At the r²SCAN level, Ag4Mo2O9 (P-1, #2) shows a formation energy of -1.18 eV per atom.
According to r2SCAN+rVV10 with HSE06 band edges, an In_Cd center in MgHg2CdTe4 (I-42m, #121) (at the allowed chemical potentials that minimize its formation energy) has a formation energy with Fermi level at valence band top (charge +1) of -0.64 eV and a formation energy with Fermi level at valence band top (charge 0) of 0.47 eV.
According to r²SCAN, Nb4CuGaC2 (P-6m2, #187) has a volume of 14.2 Å³ per atom.
At the r2SCAN+rVV10 level, C30H30N8O6 (P-1, #2) shows a volume of 9.2 Å³ per atom.
According to r²SCAN, SrHfTeO6 (P-31c) (at 300 K) has a cubic forces at classical thermal displacements percent of harmonic of 14, a four phonon percent of heat carrying phonons scattering of 5 and a tunnelling percent of conductivity of 4.
According to r²SCAN, the β-cristobalite-type germania(101) surface (I-42d, #122) has a surface energy of 0.68 J/m².
At the HSEsol level, a Ge_Ga center (next to 6 Ga and 6 Ta) in Ta3MoGa2C2 (P3m1, #156) (substituted fraction x = 1/8) shows a density of states within about 0.4 eV of the Fermi level of 0.324 states/eV per atom.
According to r2SCAN+U, Co2FeGeO6 (R3, #146) has a mean electron effective mass of 17.00 electron masses.
At the HSE06 level, a Br_S center (3-fold site) in Mo3S4 (R-3, #148) (substituted fraction x = 1/16) shows a calculated widest gap near the Fermi level of 0.736 eV and a calculated gap between filled and empty levels of 0.000 eV. Experimentally, undoped Mo3S4 (Mo6PbS8 type, R-3) has a band gap of 0 eV (a metal, no gap).
At the r2SCAN+rVV10 level, Ge2P2S6 (Pc, #7) (T/K = 300) shows a lattice thermal conductivity within one 100 nm grain (a) of 1.2 W/(m K), a lattice thermal conductivity within one 100 nm grain (b) of 0.62 W/(m K) and a lattice thermal conductivity within one 100 nm grain (c) of 1.2 W/(m K).
According to r2SCAN+rVV10, FrCuPuS3 (Cmcm, #63) has an energy above hull of 0.0 meV/atom, a density of 6.54 g/cm³ and a formation energy with spin-orbit coupling of -1.510 eV/atom.
According to r2SCAN+rVV10, SrPtAuBi2 (P21/m, #11) has a states at the Fermi level of 0.39 per eV per atom.
According to r²SCAN, MgZrIr2 (P4/mmm, #123) has a mean Bader basin volume (Mg) of 5.1 Å³, a mean Bader basin volume (Zr) of 11.7 Å³ and a mean Bader basin volume (Ir) of 24.3 Å³.
According to r²SCAN, Li4CaIn8 (I4/mmm, #139) has a field gradient Vzz (Li) of 0.01 ×10²¹ V/m², a field gradient Vzz (Ca) of 1.09 ×10²¹ V/m², a field gradient's asymmetry (Ca) of 0.00, a quadrupole coupling size (Ca) of 1.08 MHz and a highest NQR line (Ca) of 0.231 MHz.
According to r²SCAN, BaY2GeN4 (Cmcm, #63) has an electrons per atom (filled shells, Ge 4p) of 1.2, a band centre from the valence band top (filled shells, Ge 4p) of -3.82 eV, an electrons per atom (filled shells, N 2p) of 4.3 and a band centre from the valence band top (filled shells, N 2p) of -1.77 eV.
According to OFR2, CuHf2As3 (P-4m2) has a formation energy of -0.72 eV per atom.
At the PBE0 level, lithium titanium silicate (Pnma, #62) shows a net magnetic moment of 0.00 μB per atom.
At the r²SCAN level, Li2CaBr4 (C2/m, #12) shows a calculated widest gap near the Fermi level of 5.406 eV and a calculated gap between filled and empty levels of 5.406 eV.
According to r²SCAN, SrBi3CuS6 (Pmc21) has a strongest infrared line of 108 cm-1, a strongest infrared line's intensity of 990 km/mol, a total infrared intensity of 7269 km/mol and a highest polar longitudinal frequency of 300 cm-1.
At the r²SCAN level, Sr6Ag5Zn (Cmmm, #65) shows a states at the Fermi level of 0.84 per eV per atom.
According to HSE06, NH4Fe(SO4)2 (R3, #146) has a sizes of the largest moments within atomic spheres (Fe) of 4.12 μB.
According to r²SCAN, the Mo2CrB2(100) surface (P4/mbm, #127) (outermost layer half a layer of Cr, subsurface B) has a work function of 4.31 eV.
At the r²SCAN level, Cu6SnWS8 (F-43m, #216) shows a bulk modulus of 64 GPa.
According to r2SCAN+rVV10, Cs2PdH4 (P42/mnm, #136) has a volume of 23.6 Å³ per atom.
According to r2SCAN+SOC, CaPtAs2O8 (C2/m, #12) ((001) in-plane biaxial strain of +2%) has an energy relative to the unstrained cell of 4.027 meV/atom and a mean in-plane stress, positive in tension of 2.473 GPa.
According to r²SCAN, HfNi2Sn2 (P4/nmm, #129) has a states at the Fermi level of 0.35 per eV per atom.
At the r²SCAN level, Er2Ni2Pb (Cmmm, #65) shows a field gradient Vzz (Ni) of 6.55 ×10²¹ V/m², a field gradient's asymmetry (Ni) of 0.05, a quadrupole coupling size (Ni) of 25.7 MHz, a highest NQR line (Ni) of 12.8 MHz, a field gradient Vzz (Pb) of -25.7 ×10²¹ V/m² and a field gradient's asymmetry (Pb) of 0.67.
At the PBEsol level, a Bi_Sc center in scandium monotelluride (P63/mmc, #194) (substituted fraction x = 1/16) shows a substitution energy of 3.57 eV.
At the r2SCAN, static, by perturbation theory level, stannite CuZn2InS4 (I-42m, #121) shows a largest static d for like polarisations of 5.93 pm/V and a powder-averaged static d of 4.34 pm/V.
According to a dielectric-dependent hybrid + spin-orbit coupling, the junction between AgSbO3 and AgNbO3, pseudomorphic on SrTiO3(001) has a hole barrier from the first layer into the second of -0.193 eV, a calculated first layer's gap of 0.999 eV and a calculated second layer's gap of 2.18 eV.
According to r²SCAN, ZnGa2O2 (P21/c, #14) has a volume of 12.6 Å³ per atom.
According to r²SCAN, InN (F-43m) has a volume of 15.7 Å³ per atom. As measured, InN (P63mc) has a volume of 15.39 Å³/atom (diffraction).